Calculated properties

compound	space group	case	theory	remark	result	measured
Cl6 Cs1 In2 Pu1	P1	-	r2SCAN+rVV10	-	energy of formation -1.84 eV per atom	-
BaHfSi3O9	P-6c2	neutral Si vacancy, Si-rich	r2SCAN0	-	defect formation energy 14.03 eV	-
Ca2CuGe3	Fmmm	-	r2SCAN	-	shear modulus 46.9 GPa; Young's modulus 113 GPa; Poisson ratio 0.20; density 4.67 g/cm³; hydrostatic bulk modulus 59.9 GPa; universal anisotropy index 0.77	-
Al1 Mn2 Ta1	Fm-3m	-	r2SCAN	metallic, and in good metals electrons carry most of the heat	bulk over shear modulus 1.49; longitudinal sound speed 4.83 km/s; transverse sound speed 2.87 km/s; mean sound speed 3.18 km/s; Debye temperature 388 K; minimum lattice thermal conductivity 0.99 W/(m K)	-
wurtz-stannite Cu2HgSiS4	-	-	r2SCAN	-	energy above hull 0.0 meV/atom; cohesive energy 3.59 eV/atom; density 5.23 g/cm³; formation energy with spin-orbit coupling -0.497 eV/atom	density 5.218 g/cm³ (wurtz-stannite, 300 K, X-ray)
B1 F3 Na2 O4 S1	P-1	-	r2SCAN	-	shear modulus 16.0 GPa; Young's modulus 40.8 GPa; Poisson ratio 0.27; density 2.69 g/cm³; hydrostatic bulk modulus 26.9 GPa; universal anisotropy index 2.4	-
Br1 Cd1 I1 O2 Pb2	Cm	-	r2SCAN+rVV10 shifted to the HSE06 gap	-	onset of direct absorption at 1 per μm 3.25 eV; theoretical onset above band gap 0.27 eV; onset of direct absorption at 10 per μm 3.94 eV; direct absorption at 589 nm 0.00 per μm; efficiency of an ideal solar cell 0.5 μm thick by direct absorption 2.1 %	-
Co6 Sc3 Ti1 Zr2	Cmmm	+2.4% isotropic strain within the (001) plane	PET-OMat-S (machine-learned potential)	-	volume 15.8 Å³ per atom	-
Ge2 Rh1 Zr2	C2/m	-	r2SCAN	-	nearest neighbours (Rh–Ge) 2.41 Å; nearest neighbours (Zr–Ge) 2.75 Å	-
Gd7 O12 Y1	I212121	-	r2SCAN	-	electron mass (along c) 0.64 m_e; electron mass (along b) 0.64 m_e; electron mass (along a) 0.65 m_e	-
L12 ZrRh3	Pm-3m	+3.6% isotropic strain within the (111) plane	HSE03	-	volume 15.8 Å³ per atom	unstrained ZrRh3 (Pm-3m): volume 14.68 Å³/atom (diffraction)
ScRhZn	P-62m	-	r2SCAN	-	volume 16.3 Å³ per atom	-
Ga10 La2 Pd1	-	thin film exposing the (101) face, thickness: approx. 13 Å, indexing: ordered cell	HSE12s	-	density of states within about 0.2 eV of the Fermi level 0.261 states/eV per atom	-
Ga3 Ti2 Zr3	P63/mcm	Nb at infinite dilution	r2SCAN	it replaces Ti; with a chemical potential of -0.19 eV for the replaced atom	heat of solution from its element -0.03 eV	-
Au7 Cu5 Sr1	Imm2	-	r2SCAN	-	theoretical band gap with spin-orbit coupling 0.00 eV	-
Mg4SSe2Te	C222	-	PBEsol	-	volume 26.8 Å³ per atom	-
Au4 Ca2 Cu1 Ga3	P-4m2	-	r2SCAN	-	states at the Fermi level 0.41 per eV per atom	-
K2GeF6	P-3m1	-	r2SCAN + SOC	-	valence spin splitting 0.00 meV; valence spin splitting coefficient α 0.00 eV Å; conduction spin splitting 0.00 meV; conduction spin splitting coefficient α 0.00 eV Å	-
Ag1 Cu3	Pmma	-	r2SCAN	-	mean interband ε2 from 800 to 2500 nm 4.4	-
Cs1 O2 Sm1	R-3m	-	HSE06	-	largest spin moment on one atom 5.004 μB	-
AgPd4O8	R-3m	-	r2SCAN	-	resistivity times mean free path along worst axis 82.1 ×10⁻¹⁶ Ω m²; spin polarisation of current 99 %	-
C16H10CdCl2N10S2	P-1	-	r2SCAN+rVV10	-	volume 12.4 Å³ per atom	volume 13.09 Å³/atom (298 K, diffraction)
Ru2 Ta3	P4/mmm	-	r2SCAN	metallic, and in good metals electrons carry most of the heat	bulk over shear modulus 4.59; longitudinal sound speed 4.60 km/s; transverse sound speed 1.89 km/s; mean sound speed 2.14 km/s; Debye temperature 252 K; minimum lattice thermal conductivity 0.73 W/(m K)	-
NbAuZn	I4mm	-	r2SCAN	-	interband ε2 (3 eV) 14; interband ε2 (5 eV) 13	-
Bi3 Pd4 Sn1 Sr2	P-4m2	-	r2SCAN+rVV10	-	colour CIELAB (L*) 74; colour CIELAB (a*) 12; colour CIELAB (b*) 22; colour CIELAB (C*) 25	-
A15 Ti3Au	-	-	LAK	-	lattice constant a 5.143 Å	a = 5.096 Å (diffraction)
Al1 Te6 Y3	R-3	-	MACE-MPA-0 (machine-learned potential)	-	shear modulus (Hill average) 17.94 GPa; Young's modulus (Hill average) 45.67 GPa; elastic constant C11 57.63 GPa; elastic constant C12 18.21 GPa; elastic constant C13 21.45 GPa; elastic constant C33 65.08 GPa	-
Ruddlesden–Popper La4Co3O10	P21/c	(10-1) surface, ending in half a plane of Co over O	r2SCAN	-	moment within spheres of topmost atoms (Co) 2.12 μB	-
Br8 Ce1 Hg2 K1	P-1	-	r2SCAN+rVV10	-	energy above hull 77 meV/atom; cohesive energy 2.82 eV/atom; density 4.90 g/cm³; formation energy with spin-orbit coupling -1.262 eV/atom	-
Sr2CdReO6	C2/m	-	r2SCAN	-	mean electron mass 2.80 electron masses	-
La3 Ru1 Sn2	Pnma	-	r2SCAN	-	net moment 0.00 μB per atom	-
amorphous Hf69Ta31 oxide	-	-	r2SCAN+rVV10	a learned potential made the glass; this method failed its lab check; its conductivities tend to be low	Allen-Feldman thermal conductivity (100 K) 0.400 W/(m K); Allen-Feldman thermal conductivity (150 K) 0.552 W/(m K); Allen-Feldman thermal conductivity (200 K) 0.670 W/(m K); Allen-Feldman thermal conductivity (250 K) 0.757 W/(m K); Allen-Feldman thermal conductivity (400 K) 0.903 W/(m K); Allen-Feldman thermal conductivity (500 K) 0.949 W/(m K)	-